First-principles data

| crystal | symmetry | case | functional | remark | result | measured |
|---|---|---|---|---|---|---|
| CdCS3 | R-3c | - | GGA-PBEsol | - | lowest optical phonon at the zone centre (negative if imaginary) -64.86 cm⁻¹; mean electronic relative permittivity 7.934; long-wavelength refractive index (mean over directions) 2.817 | - |
| tetragonal diplatinum silicide | - | - | r²SCAN | - | resistivity from phonons at 300 K (in the basal plane) 4.660 μΩ cm; resistivity from phonons at 300 K (along c) 3.550 μΩ cm; electron-phonon coupling constant λ 0.267; electrons' mean free path at 300 K 35.87 nm | Pt2Si (I4/mmm): resistivity = 35.2 μΩ cm (film, 295 K, four-point probe) |
| potassium copper manganese selenide (KCuMnSe2) | Cccm | - | GGA-PBE | - | largest atomic moment 3.70 μB; magnetisation 0.00 T; lead of parallel spins over the best other order -382 meV per magnetic atom | - |
| Ba2ZrTeO6 | R3m | - | r²SCAN | - | formation energy -2.70 eV/atom | - |
| Sc-Cu compound ScCu | Pm-3m | keeping the YCu lattice | LDA | without LO-TO splitting | highest zone-center phonon 123 cm-1 | - |
| RbAlF4 | P4/mmm | - | r²SCAN | - | density 3.68 g/cm³; energy above competing phases 43 meV/atom; cohesive energy 4.92 eV/atom | - |
| LiBO2 | I-42d | - | r²SCAN+rVV10 | - | volume 7.1 Å³/atom | LiBO2 (P21/c): volume = 9.26 Å³/atom (diffraction) |
| ordered Mg0.5Zn0.5O | P3m1 | +2% isotropic strain within the (0001) plane | GGA-PBEsol | - | static dielectric constant 8.1 | - |
| InGaN2 | P-4m2 | +1.2% uniaxial strain along [001] | GGA-PBEsol | - | volume 13.3 Å³/atom | - |
| TlIn3AsP3 | Pmm2 | - | r²SCAN+rVV10 | - | volume 26.5 Å³/atom | - |
| calcium tin fluoride (CaSnF5) | P-1 | - | HSE | - | calculated least direct gap 5.11 eV | - |
| rubidium thallium lead fluoride (RbTlPb2F6) | Amm2 | - | the Bethe-Salpeter equation (on r²SCAN's bands) | - | total oscillator strength of the first bright exciton 1.92 per nm³; height of the lowest singlet exciton above the lowest triplet 452.9 meV; binding energy of the lowest singlet exciton by the Bethe-Salpeter equation 0.837 eV | - |
| NaLaTi2O6 (sodium lanthanum titanate) | R3 | - | HSE | - | calculated band gap 3.82 eV | - |
| Sb2S3 (antimony sulfide) | Pnma | free-standing 2D crystal, number of layers: 1 | SevenNet-l3i5+D3(BJ) (machine-learned potential) | - | cleavage energy 0.56 J/m2 | - |
| MnRhGe | Pnma | - | r²SCAN+rVV10 | - | magnetic moment 1.30 μB/atom | - |
| Na7BaUP | P4/nmm | - | r²SCAN | - | formation energy -0.23 eV/atom | - |
| C15 ZrV2 | - | keeping the ZrMo2 lattice | GGA-PBEsol | without LO-TO splitting | highest zone-center phonon 166 cm-1 | - |
| ideal beta-cristobalite germania | - | at 1.5 GPa | revPBE | doubtful | hole mass (harmonic mean over directions) 1.789 m_e | - |
| zinc-blende AlAs | F-43m | - | LAK | - | volume 23.5 Å³/atom | volume = 22.67 Å³/atom (diffraction) |
| Hf-Zn compound HfZn3 | I4/mmm | keeping the HfAl3 lattice | r²SCAN | - | resistivity times mean free path, ρλ (in the basal plane) 8.235 10⁻¹⁶ Ω m²; resistivity times mean free path, ρλ (along c) 7.010 10⁻¹⁶ Ω m² | - |
| dysprosium chromium boride (DyCrB4) | Pbam | - | r²SCAN+rVV10 | - | density 7.32 g/cm³; energy above competing phases -121 meV/atom; states at Fermi level 0.04 per eV per atom | - |
| zirconium ruthenium telluride (ZrRuTe) | F-43m | - | r²SCAN | - | density 8.53 g/cm³; energy above competing phases -53 meV/atom; cohesive energy 5.58 eV/atom | - |
| Hf2Te | P63/mmc | - | the learned potential PET-MAD, at its own relaxed structure and not DFT's | - | volume in a learned potential, at its own relaxed structure 23.35 Å³ per atom; formation energy in a learned potential, at its own relaxed structures -0.523 eV per atom; energy above rivals in a learned potential, at its own relaxed structures 60 meV per atom | - |
| tetragonal scheelite BVO | I4_1/a | - | r²SCAN+D4 | - | formation energy -2.17 eV/atom | - |